Simulation summary

We ran DFT-PBEsol on Nb2Au (space group P4/nmm) and found that its intrinsic resistivity at 300 K is 29.2 μΩ-cm. We ran DFT (r2SCAN) on CaPdSeO6 (space group P312) and found that its effective mass of holes in the a–b plane is 7.1 mₑ and its m*_h,∥c is 3.5 mₑ. We ran hybrid DFT (HSE06) on V on Te's site in amorphous TeO2 (mean over sites) (remark: this method failed its lab check; a learned potential made the glass; the carrier often lies away from the defect) and found that its (-/2-) charge transition level above the VBM is 3.00 eV, its (-/2-) charge transition level below the CBM is 0.93 eV, its (0/2-) charge transition level above the VBM is 2.67 eV and its (0/2-) charge transition level below the CBM is 1.25 eV. When nickel at the magnesium position (Ni_Mg) in MgZnSe2 (space group I-42d) is calculated with r²SCAN+rVV10 with HSE06 band edges, the unpaired electron count at charge +1 is 3, the unpaired electron count at charge 0 is 2 and the unpaired electron count at charge -1 is 1. We ran DFT (r2SCAN) on V5Mo2Al (space group I4/mmm) and found that its absorption cross section per unit volume of a small sphere in water from 400 to 700 nm is 9.8 μm²/μm³ and its absorption cross section per unit volume of a small sphere in water from 700 to 1350 nm is 3.6 μm²/μm³. We ran r²SCAN+D3(BJ) on C9H6FNO3S (space group P-1) and found that its heat of formation is -0.29 eV/atom. When InGaB2N4 (space group P3m1) is calculated with DFT (LDA), the cell volume per atom is 9.2 A^3/atom. When Ti3Ru4Cu (space group R-3m) (in the unit cell of Ti3Ru4Al) is calculated with DFT-PBEsol, the intrinsic resistivity at 300 K is 33.6 μΩ-cm. We ran MACE-MPA-0 (machine-learned potential) on B5N3As2 (space group Cm) (ε_biax = +2% in the (001) plane) and found that its E_strained − E_unstrained is 6.880 meV atom⁻¹ and its mean in-plane stress σ_∥ (positive = tensile) is 6.158 GPa. We ran r²SCAN+rVV10 on Sb2AsBi (space group I-42d) and found that its calculated band gap is 0.00 eV. When YSAt (space group P21/m) is calculated with DFT (LDA), the lowest zone-centre optic mode frequency (negative when imaginary) is 41.73 1/cm. We ran PBEsol+D3(BJ) on MgAgBr3 (space group R-3) (remark: doubtful: it includes the strain energy of another functional's geometry) and found that its heat of formation is -1.19 eV/atom. We ran HSE06+SOC on electrons in Ga7S10 (space group R32) and found that its (S²σ/τ)_max at T = 300 K is 12 ×10¹⁰ W/(m K² s), its (S²σ/τ)_max at T = 600 K is 18 ×10¹⁰ W/(m K² s) and its (S²σ/τ)_max at T = 900 K is 21 ×10¹⁰ W/(m K² s). We ran DFT-PBEsol on BaAu3Cu2 (space group P6/mmm) (in the unit cell of BaPt3Cu2) and found that its bulk modulus B is 159 GPa. In experiments on Sb2Te3 (R-3m), the bulk modulus is 40 GPa (equation of state with B' = 4.0). We ran revPBE+D3 on rhombohedral Sb2Te3 (space group R-3m) and found that its bulk modulus B is 45 GPa. We ran r²SCAN+rVV10 on C3H5N5O (space group P2_1/c) and found that its shear elastic modulus is 10.7 GPa, its Young's modulus is 27.9 GPa, its Poisson ratio (ν) is 0.30, its ρ_calc is 1.68 g/cm3, its bulk modulus (K) is 18.8 GPa and its universal anisotropy index A^U is 5.7.